Simulation summary

Task: estimate the r2SCAN meta-GGA result for V4CoRu5 [No. 123].
Answer: volume-normalised absorption cross-section of a small spherical particle in water over 400–700 nm 6.7 μm²/μm³ and volume-normalised absorption cross-section of a small spherical particle in water over 700–1350 nm 3.7 μm²/μm³

Q: What does DD-RSH-CAM give for a Ca substitutional on Nd in neodymium hydroxide sulfate [No. 14] (remark: further charges may be stable; 4f levels left out)?
A: The (0/−) acceptor level above the valence band is 2.73 eV and the (0/−) acceptor level below the conduction band is 6.88 eV.

Task: estimate the r2SCAN meta-GGA result for Yb4Mg3H14 [No. 189].
Answer: hull distance 14 meV atom⁻¹, cohesive energy 2.70 eV per atom, ρ_calc 5.95 g/cc and heat of formation with spin-orbit effects included -0.508 eV per atom

Task: estimate the r2SCAN meta-GGA result for BaCu2As2 [No. 139].
Answer: √⟨u²⟩ per Cartesian component for Ba at 0 K 0.040 Å, √⟨u²⟩ per Cartesian component for Cu at 0 K 0.053 Å and √⟨u²⟩ per Cartesian component for As at 0 K 0.046 Å

In the lab, As4S4 (C2/c) shows a volume of 25.38 Å³/atom (diffraction).
Q: What does r2SCAN+rVV10 give for arsenic(II) sulfide [No. 15]?
A: The atomic volume is 25.1 Å³/atom.

Q: What does r2SCAN+rVV10 with the gap of HSE06, with independent particles give for 2H-gallium(III) arsenide?
A: The thin-film extinction coefficient (k) at λ = 365 nm is 0.94 and the optical constant n of the film at a wavelength of 365 nm is 4.38.

Q: What does r2SCAN meta-GGA give for Fe3Rh4Cu [R-3m]?
A: The formation energy per atom is -0.21 eV per atom.

Q: What does r2SCAN meta-GGA give for Mn2PdAl3 [No. 123]?
A: The B0 is 104 GPa.

Q: What does HISS give for Sr2Ga3Al [No. 187]?
A: The calculated electronic band gap is 0.00 eV.

Q: What does RPA@r2SCAN give for KGeP [No. 160]?
A: The formation energy per atom is -0.36 eV per atom.

Q: What does r2SCAN with HSE06 band edges give for interstitial O in LuBiO3 [C2/c]?
A: The zero-phonon line for electron capture in charge state 0 is 2.08 eV and the classical electron capture barrier ΔEb (initial charge 0) is 0.02 eV.

Task: estimate the DFT (PBEsol) result for La4Zn4As3P [No. 44].
Answer: polycrystalline longitudinal sound velocity 4.611 km/s, speed of sound (shear waves, polycrystal) 2.668 km/s and Debye temperature from elastic constants 318.0 K

Q: What does r2SCAN meta-GGA give for TaRh2Zn [No. 139]?
A: The Fermi-level DOS projected onto Ta 5d orbitals (per eV per Ta atom) is 0.73, the Fermi-level DOS projected onto Rh 4d orbitals (per eV per Rh atom) is 0.71 and the Fermi-level DOS projected onto Zn 3d orbitals (per eV per Zn atom) is 0.008.

Q: What does r2SCAN meta-GGA give for CeGaSe2 [No. 11]?
A: The hull distance is 63 meV atom⁻¹, the cohesive energy is 4.47 eV per atom and the ρ_calc is 6.23 g/cc.

Task: estimate the r2SCAN meta-GGA result for Ca3MgAl3Ge2 [No. 189].
Answer: g(EF) 0.28 per eV per atom

Q: What does PET-OMat-S (machine-learned potential) give for Ga7N3Sb4 [R3]?
A: The C44 is 30.03 GPa, the highest zone-center phonon frequency of the computed cell is 474.4 1/cm, the isotropic Poisson ratio (VRH) is 0.268, the polycrystalline longitudinal sound velocity is 4.524 km/s, the speed of sound (shear waves, polycrystal) is 2.549 km/s and the Debye temperature from elastic constants is 309.8 K.